{"formula": "Sr2CdO2Cl2", "sg": "C2/m", "xc": "r²SCAN", "remark": "without LO-TO splitting", "highest-frequency Γ mode without LO–TO splitting [cm^-1]": 582}
{"formula": "Cu2ZrBr6", "sg": "P-3", "xc": "HSE", "theoretical direct gap E_g^dir [eV]": 2.75}
{"formula": "RhVO4", "sg": "Cmcm", "xc": "r²SCAN", "density [g/cm³]": 5.02, "E_coh [eV atom⁻¹]": 5.44}
{"formula": "rock-salt SrS", "xc": "GGA-PBEsol", "atomic volume [Å^3/atom]": 27, "expt.": "volume = 27.27 Å³/atom (diffraction)"}
{"formula": "TiNiSi-type YbPdSn", "xc": "PBEsol, at 300 K with vibrations", "mean atomic volume at T = 300 K from the PBEsol functional with lattice vibrations [Å^3/atom]": 21.62}
{"formula": "Bi3GaO6", "sg": "R3", "xc": "r2SCAN+rVV10", "heat of formation [eV atom⁻¹]": -1.4}
{"formula": "MnIrAs", "sg": "Pnma", "xc": "r²SCAN", "density [g/cm³]": 11.57, "E_coh [eV atom⁻¹]": 4.73, "density of states at the Fermi level [per eV per atom]": 0.44}
{"formula": "Ag2CuAl", "sg": "P3m1", "xc": "GGA-PBEsol", "remark": "without LO-TO splitting", "highest-frequency Γ mode without LO–TO splitting [cm^-1]": 303}
{"formula": "BeAl2O4", "sg": "Pnma", "xc": "time-dependent r2SCAN", "energy of the dominant peak in the electron energy-loss spectrum from time-dependent DFT [eV]": 26.3}
{"formula": "HfCuSi", "sg": "Pnma", "xc": "GGA-PBE", "heat of formation [eV atom⁻¹]": -0.6}
{"formula": "Mg2Ga(112)", "sg": "I4/mcm", "xc": "r²SCAN", "surface energy per unit area [J m-2]": 0.8}
{"formula": "ordered GaP0.5Sb0.5(11-20)", "sg": "P3m1", "case": "8.1-Å-thick slab", "xc": "DFT-LDA", "surface ionization energy [eV]": 5.1}